Calculated properties

When 3R-zirconium(II) chloride is calculated with PBE0, the lattice parameter a is 3.386 angstrom and the c lattice constant is 22.313 angstrom. Experimentally, it has a = 3.38 Å (3-layer polytype).

When GdPt2 in Fd-3m is calculated with BLYP, the lattice parameter a is 7.868 angstrom. Measurements on it find a = 7.634 Å (diffraction).

We ran revPBE on chalcopyrite LiInTe2 in I-42d and found that its lattice parameter a is 6.622 angstrom and its c lattice constant is 12.926 angstrom. Experimentally, it has a = 6.419, c = 12.486 Å (tetragonal).

We ran r²SCAN on AgGe$_2$SiP$_4$ in Fmm2, #42 and found that its lattice parameter a is 7.652 angstrom, its unit-cell parameter b is 8.345 angstrom, its c lattice constant is 10.16 angstrom, its density is 4.148 g cm⁻³ and its average nearest-neighbor distance is 2.312 angstrom.

When SrB6 in Pm-3m is calculated with r²SCAN, the lattice parameter a is 4.189 angstrom. When it is measured, a = 4.198 Å (cubic).

When In4Al3P2As5 in R3m is calculated with r²SCAN, the lattice parameter a is 4.142 angstrom, the c lattice constant is 71.27 angstrom, the density is 4.596 g cm⁻³ and the average nearest-neighbor distance is 2.496 angstrom.

When As replacing P (site 2 of 3) in Y$_2$RuNi$_3$P$_4$ in P$\bar{4}$m2, #115 (1 out of 16) is calculated with r²SCAN, the lattice parameter a is 3.979 angstrom, the c lattice constant is 9.233 angstrom, the mean distance between the dopant and its 4 nearest neighbours is 2.329 angstrom and the relative change in volume per atom is 0.692 %.

When TaW$_4$Mo in P$\bar{3}$m1, #164 is calculated with r²SCAN, the lattice parameter a is 4.508 angstrom, the c lattice constant is 5.494 angstrom, the density is 17.38 g cm⁻³, the average nearest-neighbor distance is 2.741 angstrom and the minimum interatomic distance is 2.738 angstrom.

We ran r²SCAN on TaNb2Mo5 in I4/mmm and found that its lattice parameter a is 4.527 angstrom and its c lattice constant is 12.81 angstrom.

When Mg$_8$Cu$_2$AlZn in P422, #89 (uniaxial [001] strain of -0.5%) is calculated with r²SCAN, the lattice parameter a is 6.647 angstrom, the c lattice constant is 5.118 angstrom, the density is 3.039 g cm⁻³, the average nearest-neighbor distance is 2.697 angstrom, the shortest Mg–neighbor distance in the first coordination shell is 2.766 angstrom and the maximum first-shell Mg–neighbour separation r$_{max}$ is 3.574 angstrom.

When HgSe (mercuric selenide) in Pmn2$_1$, #31 is calculated with HSE, the lattice parameter a is 11.88 angstrom, the unit-cell parameter b is 4.210 angstrom, the c lattice constant is 6.665 angstrom, the density is 8.355 g cm⁻³, the average nearest-neighbor distance is 2.580 angstrom and the minimum interatomic distance is 2.567 angstrom. In the lab, HgSe (cubic, F-43m) shows a density of 8.26 g/cm³.

When Si substituting for C (next to 1 Al) in Y5Al3C4 in P4/mbm (1 in 16) is calculated with r²SCAN, the lattice parameter a is 11.00 angstrom, the c lattice constant is 3.538 angstrom, the avg. dopant–NN distance is 2.360 angstrom and the relative change in volume per atom is 2.378 %.

We ran HSE on BaLa$_2$In$_2$Se$_7$ in Pbam, #55 and found that its lattice parameter a is 12.185 angstrom, its unit-cell parameter b is 13.008 angstrom and its c lattice constant is 4.213 angstrom.

We ran r²SCAN on Sc5In4Ge in P4/mmm and found that its lattice parameter a is 3.209 angstrom, its c lattice constant is 21.02 angstrom, its density is 5.803 g cm⁻³, its average nearest-neighbor distance is 3.063 angstrom, its shortest Ge–neighbor distance in the first coordination shell is 2.902 angstrom and its maximum first-shell Ge–neighbour separation r$_{max}$ is 3.209 angstrom.

We ran GGA-PBEsol on MnPd$_6$In in I4mm, #107 and found that its lattice parameter a is 3.935 angstrom, its c lattice constant is 15.51 angstrom, its density is 11.18 g cm⁻³ and its average nearest-neighbor distance is 2.729 angstrom.

We ran r²SCAN on Cu replacing Zn in Sr$_3$CoZnO$_6$ in R$\bar{3}$c, #167 (1 out of 4) (remark: doubtful) and found that its lattice parameter a is 9.502 angstrom, its c lattice constant is 10.85 angstrom, its mean distance between the dopant and its 6 nearest neighbours is 2.204 angstrom and its relative change in volume per atom is 0.387 %.

We ran r2SCAN+rVV10 on NiTa$_2$Cl$_{12}$ in P$\bar{1}$, #2 and found that its lattice parameter a is 6.016 angstrom, its unit-cell parameter b is 6.497 angstrom, its c lattice constant is 10.59 angstrom, its density is 4.011 g cm⁻³, its average nearest-neighbor distance is 2.336 angstrom and its shortest Ta–neighbor distance in the first coordination shell is 2.263 angstrom.

When Cd2HgZnS4 in Pm (-3% biaxial strain in the (001) plane) is calculated with r²SCAN, the lattice parameter a is 6.477 angstrom, the unit-cell parameter b is 3.941 angstrom, the c lattice constant is 7.322 angstrom, the density is 5.500 g cm⁻³, the average nearest-neighbor distance is 2.424 angstrom and the shortest Hg–neighbor distance in the first coordination shell is 2.510 angstrom.

We ran HSE on HgZnSe$_2$ in Cm, #8 and found that its lattice parameter a is 7.263 angstrom, its unit-cell parameter b is 4.194 angstrom, its c lattice constant is 7.304 angstrom, its density is 6.707 g cm⁻³, its average nearest-neighbor distance is 2.522 angstrom and its lattice angle β of the conventional cell is 109.4 °.

We ran GGA-PBEsol on CePt in Cmcm (+1.2% uniaxial strain along [100]) and found that its lattice parameter a is 3.834 angstrom, its unit-cell parameter b is 10.90 angstrom, its c lattice constant is 4.308 angstrom, its density is 12.36 g cm⁻³, its average nearest-neighbor distance is 2.921 angstrom and its shortest Pt–neighbor distance in the first coordination shell is 2.921 angstrom. When CePt (Cmcm) is measured, a = 3.884, b = 10.845, c = 4.516 Å (diffraction, on the paper's own axes).

When Ni$_2$VGa in Fm$\bar{3}$m, #225 is calculated with revPBE, the lattice parameter a is 5.839 angstrom. Measurements on it find a = 5.806 Å (diffraction).

We ran SCAN on Ca5(PO4)3F in P63/m and found that its lattice parameter a is 9.331 angstrom and its c lattice constant is 6.856 angstrom. When it is measured, a = 9.368, c = 6.884 Å (fluorapatite, 298 K, X-ray diffraction).

When L12 Cu$_3$Au in Pm$\bar{3}$m, #221 is calculated with PBE+D3, the lattice parameter a is 3.719 angstrom. In experiments on it, a = 3.743 Å (quoted from Okamoto et al.).

We ran r²SCAN on Ga replacing Zn in CaMgZn$_2$Al$_2$ in P$\bar{3}$m1, #164 (1 out of 12) and found that its lattice parameter a is 4.400 angstrom, its c lattice constant is 7.095 angstrom, its mean distance between the dopant and its 3 nearest neighbours is 2.562 angstrom and its relative change in volume per atom is 0.080 %.